HSE06+D3 run on Cu₂S₄SnZn in I4̄ finished: bulk modulus in HSE06 = 81 GPa, shear modulus in HSE06 = 31 GPa, Young's modulus in HSE06 = 83 GPa, mean sound speed = 2.878 km/s, shear modulus of the softest plane and direction = 18.0 GPa; vs expt.: bulk modulus 74 GPa (ordered kesterite, 300 K, high-pressure powder XRD)
r²SCAN run on AgMnPd₂ in P4/mmm finished: site moments (Mn) = 4.26 μB, site moments (Pd) = 0.14 μB
r²SCAN run on As₆Cu₇O₂₄Pb₂ in P1̄ finished: electron effective mass = 9.10 electron masses
r²SCAN run on CaCuS₂SeY in Cmcm finished: mean longitudinal polar phonon = 33 meV
r²SCAN run on Sr₂YZn₆ in P6/mmm finished: permittivity at 633 nm (ε1) = -11, permittivity at 633 nm (ε2) = 7.8
r²SCAN+rVV10 run on Cl₅K₂PbRb in Immm finished: formation energy = -1.93 eV per atom
r²SCAN run on LiCdGaTe3 in Cm finished: lowest optical phonon at the zone centre (negative if imaginary) = 37.82 cm⁻¹
r²SCAN+U and HSE06 run on CoO₆TeTi in P3̄1c finished: strongest infrared line = 323 cm-1, strongest infrared line's intensity = 2838 km/mol, total infrared intensity = 8619 km/mol, highest polar longitudinal frequency = 753 cm-1